Calculated properties

HSE06 gives Fe8O9 (space group P1, #1) a volume of 10.2 Å³ per atom.
PBEsol predicts that B19 VPt (space group Pmma) (at 2.5 GPa) has a volume of 13.7 Å³ per atom. As measured, VPt (P4/mmm) at ambient pressure has a volume of 14.08 Å³/atom (diffraction).
PBEsol gives Sr4MgAsP7 (space group Cm) a volume of 24.3 Å³ per atom.
r²SCAN+rVV10 predicts that KPaI6 (space group C2/m) has a volume of 46.6 Å³ per atom.
r²SCAN gives Sc13Hf2 (space group P-1, #2) a volume of 24.1 Å³ per atom.
r²SCAN gives Ba5Si4 (space group C2/m) a volume of 33.6 Å³ per atom.
r²SCAN gives Y3Ni2RuAl3 (space group P-62m, #189) a volume of 18.5 Å³ per atom.
r²SCAN+rVV10 predicts that CaBi2Te4 (space group R-3m) has a volume of 34.5 Å³ per atom.